First-principles data

Compound & Symmetry & System & Method & Result & lab value \\
\hline
trigonal Au$_{3}$RbS$_{2}$ & P-3m1, No. 164 & calculated at 300 K & r²SCAN+rVV10 & phonon frequency below which 50% of the heat is carried for a grain size of 100 nm 24 1/cm; phonon frequency below which 90% of the heat is carried for a grain size of 100 nm 69 1/cm & - \\
orthorhombic LaSi$_{2}$P$_{6}$ & Cmc2$_{1}$, No. 36 & H at an interstitial site & r²SCAN with HSE06 band edges & (+1/−1) defect level above the top of the valence band 0.99 eV; (+1/−1) defect level below the bottom of the conduction band 0.47 eV & - \\
beta-magnesium molybdate & - & - & GW (G0W0@r²SCAN) & computed band-gap energy 6.50 eV & band gap 4.97 eV (single crystal, optical absorption edge) \\
B3 magnesium telluride & - & biaxial ε$_{∥}$ = +1%, (110) plane & DFT-PBEsol & min. optical phonon freq. at Γ (imag. as negative) 233.9 1/cm; average high-frequency dielectric constant 5.585; zero-frequency electronic refractive index (directional average) 2.363 & - \\
monoclinic Rh$_{3}$NiO$_{8}$ & P2, No. 3 & - & DFT-r2SCAN & elastic shear modulus 102 GPa; Young modulus 262 GPa & - \\
tetragonal FeAcBaO$_{4}$ & I4mm, No. 107 & - & r²SCAN+U & absolute value of the spin moment μ$_{S}$ at the Fe site (SOC included) 3.90 Bohr magnetons & - \\
tetragonal MnCrYbP$_{2}$ & I-4m2, No. 119 & - & DFT-r2SCAN & Yb magnetic moment 0.16 Bohr magnetons; Cr magnetic moment -2.61 Bohr magnetons; Mn magnetic moment 3.35 Bohr magnetons; P magnetic moment 0.06 Bohr magnetons & - \\
monoclinic strontium pyrotantalate & C2/m, No. 12 & calculated at 300 K & DFT-r2SCAN & κ$_{lat}$ (a axis) 3.6 W/m·K; b-axis lattice thermal conductivity 3.1 W/m·K; lattice thermal conductivity along the c axis 3.6 W/m·K & - \\
CsErZnSe3 & Cmcm & F on Se's site, site 8f at 0 0.38 0.56, in the growth that favours it most & r²SCAN+rVV10 with HSE06 band edges & defect formation energy with E$_{F}$ halfway between the VBM and CBM 1.27 eV & - \\
cubic Mg$_{6}$Sb$_{2}$N & Fm-3m, No. 225 & - & DFT-r2SCAN & real relative permittivity (n² − k²) at 633 nm 9.5; Im(ε) at 633 nm 21 & - \\
monoclinic CaGe$_{2}$VO$_{7}$ & C2, No. 5 & - & r²SCAN+U & stiffness coefficient c$_{46}$ 19.4 GPa & - \\
orthorhombic IrU & Cmcm, No. 63 & - & DFT-r2SCAN & net spin moment 0.00 μ_B/atom & IrU (P21): net moment 0.25 μB/atom \\
orthorhombic V$_{2}$LaSr$_{3}$O$_{8}$ & Amm2, No. 38 & - & r²SCAN+U shifted to the HSE06 gap & optical absorption edge at 10 μm⁻¹ (direct transitions only) 1.78 eV; maximum theoretical PV efficiency for a 0.5-micrometer-thick absorber (direct absorption only) 23.8 % & - \\
hexagonal titanyl chloride & P6$_{3}$/mmc, No. 194 & - & HSE06+D3 & computed minimum direct band gap 2.37 eV; crystal density 3.03 g/cm³; formation energy ΔE$_{cp}$ relative to the most competing phases 289 meV per atom & TiOCl2 (cubic): density 2.45 g/cm³ (powder) \\
cubic PuU$_{3}$Rb$_{4}$S$_{12}$ & Im-3m, No. 229 & - & r²SCAN+rVV10 & net spin moment 0.00 μ_B/atom & - \\
tetragonal InNb$_{8}$Sb & P4/mmm, No. 123 & - & DFT-r2SCAN & net spin moment 0.00 μ_B/atom & - \\
tetragonal GaMg$_{3}$Sc$_{4}$ & P4/mmm, No. 123 & - & DFT-r2SCAN & principal EFG component V$_{zz}$ at the Ga site -3.08 ×10²¹ V/m²; Ga quadrupolar asymmetry parameter η$_{Q}$ 0.06; magnitude of C$_{Q}$(Ga) 12.7 MHz; position of the highest-frequency peak in the gallium NQR spectrum 6.37 MHz & - \\
CuPt-ordered Ga$_{2}$AsP & R3m, No. 160 & conduction-band electrons & HSE06 + SOC & Seebeck coefficient at 300 K and a carrier concentration of 1e+18 cm⁻³ -332 μV K⁻¹; Seebeck coefficient at 300 K and a carrier concentration of 1e+19 cm⁻³ -208 μV K⁻¹; Seebeck coefficient at 300 K and a carrier concentration of 1e+20 cm⁻³ -130 μV K⁻¹; Seebeck coefficient at 300 K and a carrier concentration of 1e+21 cm⁻³ -50 μV K⁻¹ & - \\
Ruddlesden–Popper TiPrNaO$_{4}$ & - & valence-band holes & r²SCAN + SOC & maximum PF/τ at 300 K 19 ×10¹⁰ W/(m K² s); maximum PF/τ at 600 K 35 ×10¹⁰ W/(m K² s); maximum PF/τ at 900 K 46 ×10¹⁰ W/(m K² s) & - \\
CoCuIn & I4mm & - & DFT-PBEsol & average DOS within approximately ±0.2 eV of the Fermi level 0.688 states/eV per atom; mean carrier speed at the Fermi energy 2.910 10⁵ m/s; Voigt–Reuss–Hill shear modulus 47.91 GPa; Young's modulus (Voigt–Reuss–Hill average) 129.9 GPa; elastic stiffness coefficient c$_{11}$ 179.6 GPa; elastic stiffness coefficient c$_{12}$ 134.0 GPa & - \\
C20H12Cd3N2O12 & P-1 & - & r²SCAN+rVV10 & ⟨q$_{Bader}$⟩(N) -1.20 e; ⟨q$_{Bader}$⟩(H) 0.16 e; ⟨q$_{Bader}$⟩(Cd) 1.40 e; ⟨q$_{Bader}$⟩(C) 0.57 e; ⟨q$_{Bader}$⟩(O) -1.26 e & - \\
BaSr3Au3 & Cmcm & - & DFT-r2SCAN & ρ × λ (worst axis) 49.1 ×10⁻¹⁶ Ω m² & - \\
monoclinic Ti$_{4}$Zr$_{2}$C$_{3}$As$_{3}$ & C2/c, No. 15 & - & DFT-r2SCAN & computed band-gap energy 0.00 eV & - \\
Fm-3m RbF(100) on R-3m Ba3V2O8(01-12) & - & - & r²SCAN+rVV10 with HSE06 band edges & hole barrier from RbF into Ba$_{3}$V$_{2}$O$_{8}$ -1.25 eV; electron barrier from Ba$_{3}$V$_{2}$O$_{8}$ into RbF 1.15 eV & - \\